{"formula": "rhombohedral K2TaNbO6", "sg": "No. 160", "xc": "DFT-PBEsol", "elastic constant C33 [GPa]": 274.1, "elastic constant C44 [GPa]": 42.69, "Poisson's ratio (Hill average)": 0.344, "longitudinal speed of sound in a polycrystal [km/s]": 6.293, "transverse speed of sound in a polycrystal [km/s]": 3.073, "elastic Debye temperature [K]": 440.1}
{"formula": "cubic LiBeP", "sg": "No. 216", "xc": "PBEsol on HSE06 bands + SOC", "electron mobility at 300 K (mean over directions) [cm²/(V s)]": 317.9, "hole mobility at 300 K (mean over directions) [cm²/(V s)]": 154.5}
{"formula": "hexagonal NaSnP(10-10)", "sg": "No. 186", "xc": "r²SCAN+rVV10", "surface energy [J/m²]": 0.72}
{"formula": "rhombohedral BaGa2PbO6", "sg": "No. 148", "xc": "DFT-PBEsol", "remark": "without LO-TO splitting", "top optical phonon [cm⁻¹]": 543}
{"formula": "orthorhombic Ti3O3N2", "sg": "No. 63", "case": "point defect S(N)", "xc": "DD-RSH-CAM", "remark": "further charges may be stable", "transition level above valence band (+1/0) [eV]": 3.23, "transition level below conduction band (+1/0) [eV]": 0.01}
{"formula": "rhombohedral Pb4SnSe3Te2", "sg": "No. 166", "xc": "r²SCAN+rVV10", "theoretical smallest direct gap [eV]": 0.508}
{"formula": "KTiCd5", "sg": "P21/m", "xc": "DFT-r2SCAN", "volume [Å³ per atom]": 28.2}
{"formula": "La3AuO6", "sg": "P2/m", "case": "electrons", "xc": "HSE06 + SOC", "Seebeck coefficient at 900 K (doping 1e+18 per cm³) [μV/K]": -691, "Seebeck coefficient at 900 K (doping 1e+19 per cm³) [μV/K]": -493, "Seebeck coefficient at 900 K (doping 1e+20 per cm³) [μV/K]": -297, "Seebeck coefficient at 900 K (doping 1e+21 per cm³) [μV/K]": -116}
{"formula": "orthorhombic Sr2Si5N8", "sg": "No. 31", "case": "on the r2SCAN structure", "xc": "r²SCANh", "theoretical band gap [eV]": 4.43, "lab value": "optical gap 4.4 eV (approximate, reflection spectrum)"}
{"formula": "trigonal In6Ga3Br14", "sg": "No. 143", "xc": "r²SCAN+rVV10", "energy above hull [meV/atom]": 54, "cohesive energy [eV/atom]": 2.78, "density [g/cm³]": 4.47}
{"formula": "monoclinic K2H2Te", "sg": "No. 15", "xc": "DFT-PBEsol", "volume [Å³ per atom]": 26.5}
{"formula": "CsNa2Bi", "sg": "Fm-3m", "case": "on the lattice of CsNa2Sb", "xc": "DFT (LDA)", "hole mass (harmonic mean over directions) [m_e]": 0.086, "shear modulus (Hill average) [GPa]": 14.36, "Young's modulus (Hill average) [GPa]": 36.07, "elastic constant C11 [GPa]": 48.76, "elastic constant C12 [GPa]": 12.53}
{"formula": "tetragonal AgMg2SnSe4", "sg": "No. 121", "xc": "r²SCAN+rVV10", "resistivity times mean free path along worst axis [×10⁻¹⁶ Ω m²]": 160, "spin polarisation of current [%]": -27}
{"formula": "baddeleyite-type HfO2", "case": "Ti(Hf)-N(i) complex", "xc": "DFT-HSE06", "remark": "Ti_Hf–N_i(-3) can rearrange into a lower defect; Ti_Hf–N_i can rearrange into a lower defect", "metastable transition level above valence band (-2/-3) [eV]": 3.09, "metastable transition level below conduction band (-2/-3) [eV]": 2.60}
{"formula": "orthorhombic NiRh3B2", "sg": "No. 72", "xc": "DFT-r2SCAN", "field gradient Vzz (Ni) [×10²¹ V/m²]": -2.51, "field gradient's asymmetry (Ni)": 0.52, "quadrupole coupling size (Ni) [MHz]": 9.83, "highest NQR line (Ni) [MHz]": 5.13, "field gradient Vzz (B) [×10²¹ V/m²]": 0.07, "field gradient's asymmetry (B)": 0.67}
{"formula": "monoclinic NaTiSnCl6", "sg": "No. 15", "xc": "r²SCAN+U+rVV10", "energy above hull [meV/atom]": 36, "density [g/cm³]": 2.93, "formation energy with spin-orbit coupling [eV/atom]": -1.652}
{"formula": "orthorhombic Rb2WSe4", "sg": "No. 62", "xc": "r²SCAN+rVV10", "shear modulus [GPa]": 9.7, "Young's modulus [GPa]": 24.5, "Poisson ratio": 0.27, "density [g/cm³]": 4.83, "hydrostatic bulk modulus [GPa]": 17.5, "universal anisotropy index": 0.39}
{"formula": "orthorhombic Cu4Pd2AuSn", "sg": "No. 38", "xc": "PET-MAD-S 1.6 (machine-learned potential)", "transverse speed of sound in a polycrystal [km/s]": 1.835, "elastic Debye temperature [K]": 253.6}
{"formula": "trigonal Na3ClF2", "sg": "No. 164", "xc": "SOGGA11", "elastic constant C13 [GPa]": 14.07, "elastic constant C33 [GPa]": 57.86, "elastic constant C44 [GPa]": 16.69, "Poisson's ratio (Hill average)": 0.260, "longitudinal speed of sound in a polycrystal [km/s]": 4.827, "transverse speed of sound in a polycrystal [km/s]": 2.748}
{"formula": "tetragonal ZrPdPtZn", "sg": "No. 119", "xc": "DFT-r2SCAN", "reflectance (450 nm) [%]": 50, "reflectance (550 nm) [%]": 52, "reflectance (633 nm) [%]": 52, "reflectance (650 nm) [%]": 52}
{"formula": "tetragonal Dy2CoGa8", "sg": "No. 123", "xc": "DFT-r2SCAN", "elastic constant (C11) [GPa]": 170, "elastic constant (C12) [GPa]": 44.7, "elastic constant (C13) [GPa]": 47.2, "elastic constant (C33) [GPa]": 167, "elastic constant (C44) [GPa]": 49.4, "elastic constant (C66) [GPa]": 49.0}
{"formula": "monoclinic CaLa2HfP4", "sg": "No. 10", "xc": "DFT-r2SCAN", "interband ε2 (3 eV)": 8.6, "interband ε2 (5 eV)": 8.5}
{"formula": "tetragonal Pd2Al(110)", "sg": "No. 139", "case": "14.5 Å film", "xc": "r²SCAN+rVV10", "surface energy [J/m²]": 1.80}
{"formula": "tetragonal C4H8I4Sn", "sg": "No. 114", "case": "at 3 GPa", "xc": "rVV10", "volume [Å³ per atom]": 16.0, "lab value": "C4H8I4Sn (P-421c) at ambient pressure: volume 19.25 Å³/atom (298 K, diffraction)"}